[r2SCAN] La6Ir3Pt (P21/m): enthalpy of formation = -0.83 eV/atom
[r2SCAN] trigonal AgAsF6 (P-31c): ⟨q_Bader⟩(Ag) = 0.88 e, ⟨q_Bader⟩(As) = 3.26 e, ⟨q_Bader⟩(F) = -0.69 e
[r2SCAN] tetragonal MoNb14Ta (P4/mmm): 5d orbital population per Ta atom (occupied states) = 3.9, E_F-referenced center of mass of the occupied Ta 5d partial DOS = -1.66 eV, 4d orbital population per Nb atom (occupied states) = 4.2, E_F-referenced center of mass of the occupied Nb 4d partial DOS = -1.68 eV, 4d orbital population per Mo atom (occupied states) = 5.3, E_F-referenced center of mass of the occupied Mo 4d partial DOS = -1.86 eV
[r2SCAN+rVV10] BaNbO3 (110) (Pm-3m) deposited on BaSnF6 (01-12) (R-3): shortest interatomic distance across the interface = 2.09 Å, dipole potential step across the interface = -0.909 eV
[r2SCAN] orthorhombic GaNb2Pd8 (Immm): absolute value of the nuclear quadrupole coupling constant of gallium = 22.0 MHz, highest Ga NQR frequency = 12.3 MHz
[PET-OMat-S (machine-learned potential)] tetragonal Li5PTe (P4/mmm), on the lattice of Li5PSe: stiffness matrix element C44 = 57.45 GPa, Poisson's ratio (Hill) = 0.190, longitudinal sound velocity v_l (polycrystalline) = 5.925 km/s, polycrystalline transverse sound velocity = 3.665 km/s, θ_D^el = 486.3 K
[r2SCAN] orthorhombic As2CoNi3 (Ibam): V/N = 12.3 Å3/atom
[r2SCAN+D3(BJ)] UNI (P4/nmm), sheet, 2 layers: cleavage energy E_cl = 0.32 J/m^2
[r2SCAN+SOC] rhombohedral AlIrMo2Ru4 (R-3m): V/N = 14.3 Å3/atom
[r2SCAN] cubic perovskite CsF3Yb(110) surface (Pm-3m), half a plane of CsYbF termination above 2 F: average tensile surface stress (τ_11 + τ_22)/2 = 0.9 N/m
[r2SCAN and r2SCAN+rVV10] defect chalcopyrite CdIn2Te4 (I-4) (remark: signs depend on the cell's orientation): electronic part of the linear electro-optic coefficient r41 = -5.24 pm/V, electronic part of the linear electro-optic coefficient r63 = -5.26 pm/V, electronic part of the linear electro-optic coefficient r51 = 0.90 pm/V, electronic part of the linear electro-optic coefficient r13 = 0.90 pm/V
[HSE06] rhombohedral Ba2IP(11-20) surface (R-3m), 4.7 Å film: surface energy per unit area = 0.42 J/m^2
[PBEsol+DMFT] tetragonal GeTiV(001) surface (I4/mmm), 13.8 Å film: largest persistent d-electron local moment in the paramagnet = 0.380 Bohr magnetons, largest unscreened (instantaneous) d-shell local moment = 1.841 Bohr magnetons, quasiparticle mass renormalisation = 1.314
[r2SCAN] cubic IrO2 (Pa-3): V/N = 9.8 Å3/atom [experiment: IrO2 (P42/mnm): volume 10.68 Å³/atom (diffraction)]
[r2SCAN+rVV10] orthorhombic SbSr3 (Pnma): DOS at the Fermi level = 0.33 per eV per atom
[r2SCAN+U] Cu3NbO4 (I-42m): V/N = 12.6 Å3/atom
[r2SCAN+rVV10] C30H34O2 (P-1): m_h* at 2° from [10−1] = 6.2 m₀
[r2SCAN] Co10SnB3 (Fm-3m): computed bandgap energy = 0.00 eV
[r2SCAN] tetragonal CMgPd (P4/mmm): net magnetization = 0.00 μB per atom
[r2SCAN with HSE06 band edges] monoclinic Al2O7Si2 (C2/m), substitutional Ti impurity at the Al site (Ti(Al)), in the growth that favours it most (remark: The perfect crystal gains by a distortion that a defect or a carrier set off in another calculation, so it is probably unstable at 0 K, and these numbers are for the undistorted form; Its formation energy is below zero at every Fermi level, so either the crystal takes up this defect in bulk, or a competing phase that would limit it isn't listed): defect formation energy E^f for a mid-gap Fermi level = -0.66 eV
[r2SCAN] Rh2AuAl3 (P4/mmm): ⟨q_Bader⟩(Rh) = -2.21 e, ⟨q_Bader⟩(Au) = -1.58 e, ⟨q_Bader⟩(Al) = 2.00 e
[r2SCAN] rhombohedral In2La4Zn (R-3m) (remark: metallic, and in good metals electrons carry most of the heat): ratio of bulk modulus to shear modulus = 2.89, longitudinal acoustic velocity = 3.09 km/s, speed of sound (transverse waves) = 1.51 km/s, mean sound speed = 1.69 km/s, Θ_D = 157 K, minimum lattice thermal conductivity = 0.33 W/m·K
[r2SCAN] La4CrOSe6 (Pmn21): electron effective mass = 5.90 m₀
[r2SCAN+rVV10] orthorhombic BiSe7Sn5 (Cmcm): 4p orbital population per Se atom (occupied states) = 4.5, E_F-referenced center of mass of the occupied Se 4p partial DOS = -3.11 eV
[r2SCAN] tetragonal B2TiV2 (P4/mbm): B–B nearest-neighbor distance = 1.78 Å, NN V–B separation = 2.28 Å, NN Ti–B separation = 2.38 Å
[r2SCAN] rhombohedral O2RbSc (R-3m): elastic stiffness C11 = 227 GPa, elastic stiffness C12 = 66.1 GPa, elastic stiffness C13 = 39.0 GPa, elastic stiffness C33 = 218 GPa, elastic stiffness C44 = 44.5 GPa, elastic stiffness C14 = 7.9 GPa
[r2SCAN] rhombohedral Au2Ba3(10-10) surface (R-3), Ba2Au termination above Au: half the trace of the surface stress tensor (tensile positive) = 0.3 N/m
[r2SCAN+rVV10] monoclinic AsSb3Sn2Zn2(20-1) surface (C2): surface energy per unit area = 0.72 J/m^2
[r2SCAN] Tm6UO12 (R-3), at 600 K: intragrain lattice thermal conductivity along a for a grain size of 100 nm = 1.9 W/m·K, intragranular κ_lat along the b axis (grain size 100 nm) = 1.9 W/m·K, phonon thermal conductivity in the c direction inside one 100 nm grain = 2.5 W/m·K
[r2SCAN+rVV10] tetragonal GaN5Sc4 (I4/m): direction-averaged hole mass m_h (harmonic mean) = 0.405 m₀
[r2SCAN shifted to the HSE06 gap] RbBi(SO4)2 (R-3): zero-frequency electronic refractive index = 1.72, electronic contribution to the dielectric constant = 2.96, n(589 nm) = 1.74, birefringence Δn at long wavelengths = 0.017, optical birefringence at 589 nm = 0.019, Abbe number V_d = 41
[r2SCAN] ThSe (Pm-3m): imaginary dielectric function ε_2 (interband only) at 3 eV = 6.5, imaginary dielectric function ε_2 (interband only) at 5 eV = 18